PBEsol run on half-Heusler MgNiSb in No. 216 finished: average DOS within approximately ±0.2 eV of the Fermi level = 0.471 states/eV per atom, Fermi-surface average of vF = 6.869 10⁵ m/s, Hill-averaged shear modulus GH = 48.28 GPa, Hill-averaged Young's modulus = 123.5 GPa, elastic tensor component C11 = 160.1 GPa, elastic tensor component C12 = 59.63 GPa
r2SCAN run on WMoCSi in No. 156 finished: average DOS within approximately ±0.2 eV of the Fermi level = 0.311 states/eV per atom, Fermi-surface average of vF = 4.558 10⁵ m/s, ħω_p (directional average) = 3.928 eV, in-plane Drude plasma frequency = 3.385 eV, intraband plasma energy for polarisation parallel to the c axis = 4.835 eV, direction-averaged ρλ = 16.25 10⁻¹⁶ Ω m²
AM05 run on AlB2-type ScB2 in P6/mmm, at 12 GPa finished: average DOS within approximately ±0.2 eV of the Fermi level = 0.302 states/eV per atom, Fermi-surface average of vF = 6.180 10⁵ m/s
revPBE run on Nb3Ir in No. 223 finished: average DOS within approximately ±0.2 eV of the Fermi level = 0.660 states/eV per atom
PBEsol run on L12 LuAl3 finished: average DOS within approximately ±0.2 eV of the Fermi level = 0.317 states/eV per atom, Hill-averaged shear modulus GH = 70.21 GPa, Hill-averaged Young's modulus = 165.8 GPa, elastic tensor component C11 = 175.4 GPa, elastic tensor component C12 = 42.09 GPa, elastic tensor component C44 = 72.70 GPa
revTPSS run on heazlewoodite-type Ni3Se2 finished: average DOS within approximately ±0.2 eV of the Fermi level = 0.409 states/eV per atom
r2SCAN run on δ-TiH2 in No. 225, external pressure of 4 GPa finished: average DOS within approximately ±0.2 eV of the Fermi level = 0.528 states/eV per atom, Fermi-surface average of vF = 2.041 10⁵ m/s, ħω_p (directional average) = 3.063 eV, direction-averaged ρλ = 10.54 10⁻¹⁶ Ω m²
rev-vdW-DF2 run on ordered W0.5Mo0.5Te2 in No. 31, sheet, N = 2 layers finished: average DOS within approximately ±0.2 eV of the Fermi level = 0.210 states/eV per atom
PBEsol run on HfNb2VC4(11-20) in No. 160, 7.9 Å slab finished: average DOS within approximately ±0.2 eV of the Fermi level = 0.412 states/eV per atom
r2SCAN run on ω-Ti finished: average DOS within approximately ±0.2 eV of the Fermi level = 0.803 states/eV per atom, Fermi-surface average of vF = 2.252 10⁵ m/s, ħω_p (directional average) = 2.692 eV, in-plane Drude plasma frequency = 2.649 eV, intraband plasma energy for polarisation parallel to the c axis = 2.775 eV, direction-averaged ρλ = 20.00 10⁻¹⁶ Ω m² [observed: Ti (P63/mmc): plasma energy = 2.52 eV (Drude fit by eye to infrared optical constants)]
PBEsol run on hexagonal NbB2, under uniaxial strain of -1% in the [11-20] direction finished: average DOS within approximately ±0.2 eV of the Fermi level = 0.342 states/eV per atom, Fermi-surface average of vF = 8.232 10⁵ m/s, ħω_p (directional average) = 8.584 eV, direction-averaged ρλ = 6.002 10⁻¹⁶ Ω m², total energy per atom referenced to zero strain = 1.527 meV atom⁻¹, uniaxial stress σ (positive in tension) = -5.437 GPa
PBEsol run on AuCu3-type YIn3 in No. 221, -4.5% (001) biaxial strain, out-of-plane dimension fixed finished: average DOS within approximately ±0.2 eV of the Fermi level = 0.442 states/eV per atom, ħω_p (directional average) = 6.425 eV, in-plane Drude plasma frequency = 6.601 eV, intraband plasma energy for polarisation parallel to the c axis = 6.059 eV, direction-averaged ρλ = 11.26 10⁻¹⁶ Ω m², ab-plane ρ × λ = 10.66 10⁻¹⁶ Ω m²
PBE run on ordered Ta0.5Nb0.5C in No. 115 finished: average DOS within approximately ±0.2 eV of the Fermi level = 0.426 states/eV per atom, Fermi-surface average of vF = 5.956 10⁵ m/s
r2SCAN run on PtAg in No. 123, in the unit cell of PtZn finished: average DOS within approximately ±0.2 eV of the Fermi level = 0.675 states/eV per atom, Fermi-surface average of vF = 5.225 10⁵ m/s, elastic tensor component C11 = 340.7 GPa, elastic tensor component C12 = 315.6 GPa, elastic tensor component C13 = 350.9 GPa, elastic tensor component C33 = 345.6 GPa
r2SCAN run on δ′-NbN, (0001)-plane biaxial strain: -1.2% finished: average DOS within approximately ±0.2 eV of the Fermi level = 0.165 states/eV per atom, Fermi-surface average of vF = 4.477 10⁵ m/s, total energy per atom referenced to zero strain = 7.471 meV atom⁻¹, ⟨σ∥⟩ (tension positive) = -9.568 GPa
PBEsol run on L12 YPt3 in Pm-3m (remark: doubtful) finished: average DOS within approximately ±0.2 eV of the Fermi level = 0.711 states/eV per atom
AM05 run on rock salt NbC, (111)-plane biaxial strain: -0.8% finished: average DOS within approximately ±0.2 eV of the Fermi level = 0.361 states/eV per atom, Fermi-surface average of vF = 8.125 10⁵ m/s, ħω_p (directional average) = 7.539 eV, in-plane Drude plasma frequency = 7.578 eV, intraband plasma energy for polarisation parallel to the c axis = 7.462 eV, direction-averaged ρλ = 7.115 10⁻¹⁶ Ω m²
LDA run on rutile-type IrO2, (001)-plane biaxial strain: +2.4% finished: average DOS within approximately ±0.2 eV of the Fermi level = 0.505 states/eV per atom
r2SCAN run on EuGe2-type CaSi2 in No. 164 finished: average DOS within approximately ±0.2 eV of the Fermi level = 0.158 states/eV per atom, Fermi-surface average of vF = 6.556 10⁵ m/s, ħω_p (directional average) = 2.983 eV, in-plane Drude plasma frequency = 3.227 eV, intraband plasma energy for polarisation parallel to the c axis = 2.422 eV, direction-averaged ρλ = 38.66 10⁻¹⁶ Ω m²
r2SCAN run on MoP in No. 187 finished: average DOS within approximately ±0.2 eV of the Fermi level = 0.381 states/eV per atom, Fermi-surface average of vF = 6.264 10⁵ m/s
PBEsol run on CsCl-type CaTl in Pm-3m finished: average DOS within approximately ±0.2 eV of the Fermi level = 0.471 states/eV per atom, Fermi-surface average of vF = 9.315 10⁵ m/s, Hill-averaged shear modulus GH = 21.85 GPa, Hill-averaged Young's modulus = 54.89 GPa, elastic tensor component C11 = 53.45 GPa, elastic tensor component C12 = 29.52 GPa
PBE run on rock salt TaC in No. 225 finished: average DOS within approximately ±0.2 eV of the Fermi level = 0.319 states/eV per atom, Fermi-surface average of vF = 9.501 10⁵ m/s
PBEsol run on LaPd in No. 63 finished: average DOS within approximately ±0.2 eV of the Fermi level = 0.752 states/eV per atom, Fermi-surface average of vF = 4.963 10⁵ m/s, Hill-averaged shear modulus GH = 19.60 GPa, Hill-averaged Young's modulus = 54.11 GPa, Poisson's ratio (Hill) = 0.380, longitudinal sound speed in the polycrystalline material = 3.492 km/s
WC run on nickeline (NiAs) in No. 194 finished: average DOS within approximately ±0.2 eV of the Fermi level = 0.551 states/eV per atom, Fermi-surface average of vF = 5.763 10⁵ m/s